DFT results

crystal  space group  case  functional  result  experimental value
PrH2  Fm-3m  -  DFT-PBEsol  lattice constant a 5.500 angstrom  a = 5.515 Å
AlB₂N₃  P3m1  -  DFT-r2SCAN  lattice constant a 2.751 angstrom; cell length c 6.761 angstrom; mass per unit volume 3.397 g cm⁻³; mean distance to the closest neighbouring atom 1.591 angstrom  -
Y8GaSb3Te4  R-3m  -  DFT-r2SCAN  lattice constant a 8.720 angstrom; cell length c 21.45 angstrom; mass per unit volume 5.844 g cm⁻³; mean distance to the closest neighbouring atom 3.013 angstrom  -
HgTe  F-43m  -  BEEF-vdW  lattice constant a 6.739 angstrom  a = 6.429 Å (sphalerite, 298 K)
SnSi6C  Pm  -2.25% biaxial strain in the (100) plane  DFT-r2SCAN  lattice constant a 6.171 angstrom; b-axis lattice constant 3.593 angstrom; cell length c 6.452 angstrom; mass per unit volume 3.473 g cm⁻³; mean distance to the closest neighbouring atom 2.140 angstrom; shortest Sn–X distance (X in the first shell) 2.533 angstrom  -
Sn3Ge7Si2  Cm  +1% biaxial strain in the (010) plane  DFT-r2SCAN  lattice constant a 15.59 angstrom; b-axis lattice constant 4.089 angstrom; cell length c 9.982 angstrom; mass per unit volume 4.998 g cm⁻³; mean distance to the closest neighbouring atom 2.503 angstrom; shortest Ge–X distance (X in the first shell) 2.418 angstrom  -
Mg₂Y  P6/mmm  -  DFT-PBEsol  lattice constant a 5.184 angstrom; cell length c 3.273 angstrom; mass per unit volume 2.997 g cm⁻³; mean distance to the closest neighbouring atom 3.087 angstrom  -
SrInSnH  P3m1  -  DFT-HSE06  lattice constant a 4.669 angstrom; cell length c 5.256 angstrom; mass per unit volume 5.391 g cm⁻³; mean distance to the closest neighbouring atom 2.342 angstrom; mean bond length at the Sr site for 3-fold coordination 2.716 angstrom  -
SrCaCu2O4  I4/mmm  -  DFT-r2SCAN  lattice constant a 5.492 angstrom; cell length c 6.642 angstrom; mass per unit volume 5.286 g cm⁻³; mean distance to the closest neighbouring atom 2.095 angstrom  -
In₂BiSbSe₄  P2/m  (001) in-plane biaxial strain of -0.8%  DFT-r2SCAN  lattice constant a 7.285 angstrom; b-axis lattice constant 4.204 angstrom; cell length c 7.619 angstrom; mass per unit volume 6.576 g cm⁻³; mean distance to the closest neighbouring atom 2.979 angstrom; shortest Bi–X distance (X in the first shell) 2.971 angstrom  -
Li3NbO4  I4/mmm  at 3 GPa  DFT-r2SCAN  lattice constant a 4.088 angstrom; cell length c 8.276 angstrom; mass per unit volume 4.267 g cm⁻³; mean distance to the closest neighbouring atom 1.995 angstrom; shortest O–X distance (X in the first shell) 1.909 angstrom; first-shell O bond distance (max.) 2.229 angstrom  -
Hf₂Ti₃CN₄  I4mm  -  DFT-r2SCAN  lattice constant a 3.102 angstrom; cell length c 22.01 angstrom; mass per unit volume 8.914 g cm⁻³; mean distance to the closest neighbouring atom 2.122 angstrom; separation of the closest pair of atoms 2.047 angstrom  -